Computed values

formula; symmetry; system; observed; theory; remark; result
ZnPb2F6; P31c; -; -; PBEsol; -; mean atomic volume 14 Å^3/atom
VTcCl6; R-3; -; -; r2SCAN+U; -; density 3.42 g/cm³
La4Si3; P-1; -; -; r2SCAN; -; mean atomic volume 27 Å^3/atom
BeThLaSi3; Imm2; -; -; r2SCAN+rVV10; -; mean atomic volume 20 Å^3/atom
SbPSe3; P21/m; -; -; r2SCAN; -; mean atomic volume 27 Å^3/atom
V4C3; C2/c; -; -; r2SCAN; -; "density 5.70 g/cm³; energy above the lowest-energy combination of other phases 6 meV per atom; cohesive energy of the solid 6.57 eV atom⁻¹; electronic density of states at the Fermi level N(EF) 0.55 per eV per atom"
FeNbAs; F-43m; -; -; PBEsol; -; mean atomic volume 15 Å^3/atom
RbNiO3; P63/mmc; -; -; r2SCAN; -; "density 4.26 g/cm³; cohesive energy of the solid 3.79 eV atom⁻¹; electronic density of states at the Fermi level N(EF) 0.65 per eV per atom"
Cu3RbO4; P4/mmm; -; -; r2SCAN+rVV10; -; "density 4.58 g/cm³; energy above the lowest-energy combination of other phases 56 meV per atom; cohesive energy of the solid 4.00 eV atom⁻¹"
TmZrSb; I4/mmm; +3.6% uniaxial strain along [110]; -; PET-OMat-S (machine-learned potential); -; "total energy per atom referenced to zero strain 10.89 meV per atom; uniaxial normal stress (compression negative) 3.747 GPa"
La3Si2; Cmmm; -; -; r2SCAN; the magnetic order is undecided; "maximum atomic magnetic moment μ_max 0.23 Bohr magnetons; volume magnetization μ0M 0.00 T; abs(P(EF)) 0.0 %; energy of the lowest non-ferromagnetic order relative to the ferromagnetic state -0.7 meV per magnetic atom"
NiFe2Si; F-43m; -; -; r2SCAN; -; "density 7.41 g/cm³; cohesive energy of the solid 4.97 eV atom⁻¹; electronic density of states at the Fermi level N(EF) 0.43 per eV per atom"
MoNb2Ti; Fm-3m; -; -; r2SCAN; -; "density 8.03 g/cm³; cohesive energy of the solid 5.82 eV atom⁻¹; electronic density of states at the Fermi level N(EF) 1.05 per eV per atom"
Ca3AsBr3; Pm-3m; -; -; r2SCAN+rVV10; -; "density 3.54 g/cm³; energy above the lowest-energy combination of other phases -13 meV per atom; cohesive energy of the solid 4.07 eV atom⁻¹"
Nb2BiNaS4; R-3m; -; -; LDA; -; total magnetic moment per atom 0.0 Bohr magnetons per atom
Al3Ga2Ba3; P63/mmc; -; -; r2SCAN+rVV10; -; formation enthalpy -0.4 eV atom⁻¹
Pd2Ca3; R-3; -; -; r2SCAN, from the Fermi surface; -; average plasma frequency ωp 2.62 eV
CsCl-type RuSc; -; -; -; PBEsol; -; bulk modulus 156 GPa
A15 trimolybdenum silicide; Pm-3n; -; density = 8.7 g/cm³ (A15); PBE; -; "density 8.88 g/cm³; energy above the lowest-energy combination of other phases -52 meV per atom; cohesive energy of the solid 6.19 eV atom⁻¹; electronic density of states at the Fermi level N(EF) 0.47 per eV per atom"
B11 TiAu; P4/nmm; -; TiAu (Pm-3m): volume = 17.23 Å³/atom (diffraction); PBEsol; -; mean atomic volume 16 Å^3/atom
barium disulfide (BaS2); C2/c; -; -; HSE06; -; formation enthalpy -1.6 eV atom⁻¹
ordered In0.5Al0.5Te; I4/mcm; -; -; HSE06; -; calculated direct gap Eg^dir 0.26 eV
TiNb2CN2; P-6m2; -; -; r2SCAN; -; "c-axis resistivity–mean free path product 12.21 10⁻¹⁶ Ω m²; νH 0.269; longitudinal acoustic velocity (polycrystalline average) 8.439 km s⁻¹; polycrystalline shear wave velocity 4.745 km s⁻¹; θD from elastic constants 712.9 K"
NbCo2Al; P4/mmm; -; -; MACE-MPA-0 (machine-learned potential); -; formation enthalpy -0.4 eV atom⁻¹
TiNaSe2; R-3m; keeping the NaTiS2 lattice; -; PBEsol; -; "mean NN distance 2.564 Å; mean distance d_avg of the 3 nearest atoms from the Se site 2.512 Å"
molybdenum diselenide (MoSe2); P-6m2; -; -; HSE06+D3; -; mean atomic volume 21 Å^3/atom
karrooite (MgTi2O5); Cmcm; -; -; r2SCAN; -; "energy released on reacting with solid Si 0.84 eV per Si atom; relative mass increase Δm/m0 for the first Si uptake step 5.6 %"
LaTeI; P21/c; -; -; r2SCAN+D4; -; total magnetic moment per atom 0.0 Bohr magnetons per atom
MgCdGe2O6; R3; -; -; HSE06@PBE; -; calculated bandgap energy 3.9 eV
t-lithium manganese(III) oxide; -; -; -; r2SCAN+U; -; "largest altermagnetic splitting between spin-up and spin-down bands 0.31 eV; average altermagnetic spin splitting 0.076 eV"
LaIr4Sn3As9; R3; -; -; r2SCAN+rVV10; -; mean atomic volume 20 Å^3/atom
CoFe3; P4/mmm; -; -; PBEsol; -; "N(E) within ~0.4 eV of EF 0.736 states/eV per atom; spin polarization around the Fermi energy 4.60 %; highest spin moment of any atom 2.517 Bohr magnetons"